According to r²SCAN, KMnP (space group P4/nmm) has a density ρ of 3.04 g/cm³, an energy above the lowest-energy combination of other phases of -133 meV/atom and an atomization energy per atom of 3.19 eV atom⁻¹.
At the r²SCAN level, Ga$_4$IrLiPt (space group P4/mmm) shows a ΔH$_f$ of -0.57 eV atom⁻¹.
According to r²SCAN, SrTl$_4$ (space group I4/m) has a planar-surface α$_s$ of 27 %, a −Re(ε)/Im(ε) at a wavelength of 532 nm of 0.73, a reflectivity at 532 nm of 70 %, a light transmittance τ$_v$ of a layer of thickness 10 nm under daylight illumination of 18 %, an absolute reflectance anisotropy between polarizations at 532 nm of 4 points and a second-largest principal plasma energy ħω_p as a fraction of the largest of 0.97.
At the r2SCAN, for the best-conducting or the mean polarisation level, AsBa$_2$Hg$_2$ (space group R$\bar{3}$m) shows a lowest plasmon energy for the most conductive or the average polarisation of 0.70 eV.
According to PBEsol, cubic diamond (C) ((001)-plane biaxial strain: +0.8%) has an E$_{strain}$ of 2.488 meV/atom and an average in-plane normal stress (+ tensile, − compressive) of 9.108 GPa.
According to PBE, Al$_2$Ge$_2$La (space group P$\bar{3}$m1) (under uniaxial strain of -2% in the [0001] direction) has a calculated bandgap energy of 0.00 eV. Experiment gives unstrained Al2Ge2La (P-3m1) a band gap of 0 eV (a metal, no gap).
At the PET-OMat, quasi-harmonic to first order (on a structure that the potential relaxed and DFT didn't) level, CGeTh$_3$ (space group Cmcm) shows an average linear thermal expansion coefficient at 300 K (machine-learning potential) of 9.4 10⁻⁶/K, a Grüneisen γ (300 K, ML potential) of 1.30, a MLIP-predicted coefficient of thermal expansion α$_a$ at 300 K of -4.7 10⁻⁶/K, a coefficient of thermal expansion in the b direction at 300 K calculated with a machine learning interatomic potential of 25.4 10⁻⁶/K and a linear thermal expansion coefficient α$_c$ at 300 K calculated with a machine learning interatomic potential of 7.6 10⁻⁶/K.
At the r²SCAN level, Cs2RbYF6 (space group Fm-3m) shows an electronic dielectric constant of 2.12, a frequency of the softest optical mode at the Brillouin-zone center of -72 1/cm and a highest optical phonon frequency for q → 0 including the nonanalytic term of 492 1/cm.
According to r2SCAN+rVV10, the (100) surface of LiGeBO4 (space group I-4) has a surface semilocal ionization energy of 9.38 eV and a surface semilocal EA of 3.88 eV.
At the r²SCAN level, Hf$_2$PTe (space group P6$_3$/mmc) shows a density ρ of 10.25 g/cm³, an energy above the lowest-energy combination of other phases of 18 meV/atom, an atomization energy per atom of 5.74 eV atom⁻¹ and a Fermi-level density of states of 0.34 per eV per atom.
At the HSE06 level, NaPbS$_3$Sb (space group Cm) shows a calculated minimum direct band gap of 1.56 eV.
According to r²SCAN, the (010) surface of LaOs2RhB2 (space group Cmmm) has a work function of 2.55 eV.
According to PW91, half-Heusler TiNiSn (space group F-43m) has a V/N of 17.5 Å³/atom. Experiment gives it a volume of 17.47 Å³/atom (diffraction).
At the linear response in PBEsol level, GeSeTh (space group I4/mmm) shows an electron-phonon coupling strength of 0.39.
At the r2SCAN+rVV10 level, HgTh (space group Pm$\bar{3}$m) shows a ΔH$_f$ of -0.25 eV atom⁻¹.
According to r²SCAN, SZr (space group P4/nmm) has a ΔH$_f$ of -1.66 eV atom⁻¹.